Crystal, Space group, System, Method, Remark, Result
MoRh6In, P4/mmm, -, DFT-r2SCAN, -, Bader partial charge averaged over Mo sites 1.10 e; Bader partial charge averaged over Rh sites -0.31 e; Bader partial charge averaged over In sites 0.78 e
ordered HfIn0.5Ga0.5, Amm2, -, DFT-r2SCAN, -, heat of formation -0.33 eV atom⁻¹
potassium difluorophosphate, Pnma, "substitutional Ge on the P site (Ge_{P}), sublattice concentration 1/4", DFT-HSE06, doubtful: two programs disagree under PBEsol, substitutional energy 5.19 eV
Y2AuAl, P4/mmm, -, DFT-r2SCAN, -, hyperbolic window width 0.00 eV; mean imaginary dielectric constant ε₂ due to interband transitions at wavelengths of 800 to 2500 nm 25
YBiO4, I41/a, -, DFT-r2SCAN, -, yttrium electric field gradient (Vzz) 0.44 ×10²¹ V/m²; electric field gradient asymmetry η at the yttrium nucleus 0.00; bismuth electric field gradient (Vzz) 17.7 ×10²¹ V/m²; electric field gradient asymmetry η at the bismuth nucleus 0.00; modulus of the bismuth nuclear quadrupole coupling e²Qq/h 181 MHz; highest-frequency Bi NQR line 30.1 MHz
Zr3Fe5P4, Pm, -, DFT-HSE06, -, calculated band gap 0.00 eV
CaZn2F6, P-31m, -, "a hybrid's calculation of manganese's light (HSE06 ΔSCF on r2SCAN+U's structure, scaled to measurement)", -, photon energy of Mn(II) emission 2.087 eV
CuMg5O6, C2/m, T/K = 600, DFT-r2SCAN, -, lattice thermal conductivity 6.7 W/mK; lattice contribution to thermal conductivity in the isotopically pure limit 6.7 W/mK; lattice thermal conductivity at a grain size of 100 nm 5.0 W/mK; lattice thermal diffusivity (D_lat) 1.6 mm²/s; heat capacity at constant volume (Cv) 4.11 MJ/(m³ K); heat-capacity-weighted anharmonic linewidth-to-frequency ratio in percent 3.5
beta-silicon nitride, P63/m, substitutional Ti on the Si site adjacent to a N vacancy (Ti_{Si}–V_{N}), DFT-HSE06, -, (-/2-) CTL above the VBM 3.94 eV; (-/2-) CTL below the CBM 1.84 eV; (2-/3-) CTL above the VBM 5.56 eV; (2-/3-) CTL below the CBM 0.21 eV
BiCuO2, P21/m, Bi antisite on the Cu site (Bi_{Cu}), DFT-HSE06, further charges may be stable, (2+/+) CTL above the VBM 1.78 eV; (2+/+) CTL below the CBM 0.05 eV; (+/0) CTL above the VBM 1.82 eV; (+/0) CTL below the CBM 0.01 eV
Ba2HfTiO6, Fm-3m, -, DFT-r2SCAN, -, elastic shear modulus 112 GPa; elastic modulus 277 GPa
HoAgSn, P63mc, -, DFT-HSE06, -, intrinsic a-axis thermopower at 300 K -11 μV K⁻¹; intrinsic a-axis thermopower at 600 K -20 μV K⁻¹; intrinsic a-axis thermopower at 900 K -26 μV K⁻¹; undoped c-axis Seebeck coefficient at 300 K -10 μV K⁻¹; undoped c-axis Seebeck coefficient at 600 K -19 μV K⁻¹; undoped c-axis Seebeck coefficient at 900 K -25 μV K⁻¹
ZnGePSb, Cc, -, MS0, -, hole conductivity effective mass (directional harmonic mean) 0.129 mₑ
Ag2Ga2TeSe3, C2, electrons, r2SCAN+SOC, -, thermoelectric power at 900 K and a carrier density of 1e+18 cm⁻³ -346 μV K⁻¹; thermoelectric power at 900 K and a carrier density of 1e+19 cm⁻³ -174 μV K⁻¹; thermoelectric power at 900 K and a carrier density of 1e+20 cm⁻³ -64 μV K⁻¹
Cs4RbSiBiAs2, P21/m, (101) face, DFT-r2SCAN, perhaps lowered by a distortion, specific surface energy 0.15 J/m^2
ordered Bi2Se1.5S1.5, Pmc21, -, r2SCAN+SOC, "The undoped crystal's own electrons and holes change the coefficient by 10 μV/K or more up to 10¹⁹ per cm³ at 900 K, and the second set's often at heavier doping and lower temperature too. Those values hang on the gap, and on giving electrons and holes the same relaxation time. r2SCAN usually makes a gap too narrow. HSE06 gives these bands a gap of 1.11 eV", intrinsic Seebeck coefficient at 600 K -277 μV K⁻¹; intrinsic Seebeck coefficient at 900 K -234 μV K⁻¹
CrTiNb8O7, P4/mmm, -, DFT-PBEsol, -, magnetic moment per atom 0.00 μ_B/atom
C3H3BrO2, Cmc21, at a pressure of 1 GPa, r2SCAN+D3(BJ), -, hole conductivity effective mass (directional harmonic mean) 4.036 mₑ; median photon energy hν for optical transitions 8.725 eV
Sc4Pt2ZnGa, R-3m, -, DFT-r2SCAN, -, ħω_p 4.31 eV; root-mean-square Fermi velocity 5.42 ×10⁵ m/s; λ × ρ0 15.3 ×10⁻¹⁶ Ω m²; lowest Drude plasma frequency 4.30 eV; largest principal plasma frequency 4.32 eV; resistivity × MFP along the best axis 15.3 ×10⁻¹⁶ Ω m²
BaNbV2O8, C2/m, -, r2SCAN+U, -, minimum V–O interatomic distance 1.66 angstrom; minimum Nb–O interatomic distance 1.97 angstrom; minimum Ba–O interatomic distance 2.76 angstrom
CsSn2(AsO4)3, R-3c, -, DFT-r2SCAN, -, E(VB) − E(VB−1) 0.00 eV
AuGeBi, P3m1, -, DFT-HSE06, -, lowest zone-center optical phonon frequency (negative if imaginary) 74.95 cm-1
C15 SrRh2, -, -, DFT-r2SCAN, -, ε1 at 633 nm -13; imaginary permittivity ε″ at 633 nm 18
Re2O5(SO4)2, Pba2, -, r2SCAN+rVV10, -, mean on-site force constant Φii of Re 1017 N/m; mean on-site force constant Φii of S 1197 N/m; mean on-site force constant Φii of O 368 N/m
C15H10Cl2N2O2, P-1, -, r2SCAN+rVV10, -, "per-atom electron population of the occupied C(2p) states 2.7; carbon 2p band centre (filled states only, valence band top at zero) -5.17 eV; per-atom electron population of the occupied H(1s) states 0.7; hydrogen 1s band centre (filled states only, valence band top at zero) -6.27 eV; per-atom electron population of the occupied O(2p) states 4.6; oxygen 2p band centre (filled states only, valence band top at zero) -3.59 eV"
Rb2Pa(PO4)2, P-3, -, DFT-HSE06, -, calculated band gap 3.16 eV
Ca6Mg3Al, P21/m, -, DFT-r2SCAN, -, electronic density of states at the Fermi level N(EF) 0.74 per eV per atom
BaMg2P2, P-3m1, -, r2SCAN+rVV10, -, dω/dP of the highest-frequency phonon 4.8 cm-1/GPa; −∂ln ν/∂ln V for the topmost phonon mode 0.86; lowest mode Grüneisen constant from 50 cm-1 upwards 0.8; K0 56 GPa
Na3Ni2RuO6, C2/m, -, r2SCAN+U shifted to the HSE06 gap, -, long-wavelength index of refraction 2.29; ion-clamped dielectric constant 5.26; refractive index n (λ = 589 nm) 2.96; birefringence Δn at long wavelengths 0.351; optical anisotropy Δn (589 nm) 1.038; direct optical absorption onset E_onset at 1 μm⁻¹ 2.14 eV
amorphous Ge25P6Se69, -, -, r2SCAN+rVV10, a learned potential made the glass, density (d) 4.040 g/cm³; Young's modulus E 13.764 GPa; mean coordination number ⟨r⟩ 2.563; bond length averaged over all bonds 2.365 angstrom; ΔEf -0.149 eV atom⁻¹
Sc2Ni2Al, P4/mbm, -, DFT-r2SCAN, -, atomic volume 16.0 Å³/atom
Bi2Ge3O9, P63/m, -, DD-r2SCANH with spin-orbit coupling, -, calculated band gap 5.57 eV